First-principles data

We ran PBEsol+DMFT on IrCu$_2$Te$_6$ in P$\bar{3}$1m, no. 162 and found that its Sommerfeld parameter γ is 11.907 mJ/(mol K²). When Mn(AsF$_6$)$_2$ in P$\bar{1}$, no. 2 is calculated with r2SCAN+U+rVV10, the vibrational entropy S$_{vib}$ at T = 50 K is 40 J/(mol K), the vibrational entropy S$_{vib}$ at T = 100 K is 106 J/(mol K), the vibrational entropy S$_{vib}$ at T = 200 K is 232 J/(mol K), the vibrational entropy S$_{vib}$ at T = 298 K is 338 J/(mol K), the vibrational entropy S$_{vib}$ at T = 600 K is 564 J/(mol K) and the vibrational entropy S$_{vib}$ at T = 1000 K is 746 J/(mol K). When L12 TiPd$_3$ is calculated with PBEsol+DMFT, the Sommerfeld parameter γ is 3.964 mJ/(mol K²). We ran r2SCAN on La$_2$Pd$_3$In$_5$ in Cmc2$_1$, no. 36 and found that its distance to the convex hull is 4 meV per atom, its cohesive energy is 3.97 eV/atom, its density of states at the Fermi level is 0.54 per eV per atom, its γ$_{band}$ is 12.8 mJ/(mol K²) and its mass density is 8.48 g cm⁻³. We ran r2SCAN on Ti$_3$Nb$_2$MoB$_4$ in Amm2, no. 38 and found that its distance to the convex hull is 32 meV per atom, its cohesive energy is 6.43 eV/atom, its density of states at the Fermi level is 0.55 per eV per atom, its γ$_{band}$ is 13.0 mJ/(mol K²) and its mass density is 6.57 g cm⁻³. When MnP-type IrSi in Pnma, no. 62 is calculated with r2SCAN, the distance to the convex hull is 0.0 meV per atom, the cohesive energy is 6.63 eV/atom, the density of states at the Fermi level is 0.35 per eV per atom, the γ$_{band}$ is 1.64 mJ/(mol K²), the mass density is 12.95 g cm⁻³ and the formation enthalpy with spin-orbit coupling is -0.706 eV/atom. When it is measured, the density is 13.067 g/cm³ (MnP type, X-ray density) and the formation enthalpy is -129 kJ/mol, or -0.667 eV per atom. When Sr$_2$Au$_2$Ge$_3$ in Cmcm, no. 63 is calculated with r2SCAN, the distance to the convex hull is 66 meV per atom, the cohesive energy is 3.74 eV/atom, the density of states at the Fermi level is 0.28 per eV per atom, the γ$_{band}$ is 4.69 mJ/(mol K²), the mass density is 8.11 g cm⁻³ and the formation enthalpy with spin-orbit coupling is -0.595 eV/atom. When Ti$_3$PtBe$_8$ in R3m, no. 160 is calculated with r2SCAN, the distance to the convex hull is 0.0 meV per atom, the cohesive energy is 4.59 eV/atom, the density of states at the Fermi level is 0.31 per eV per atom, the γ$_{band}$ is 8.6 mJ/(mol K²), the mass density is 5.37 g cm⁻³ and the formation enthalpy with spin-orbit coupling is -0.409 eV/atom.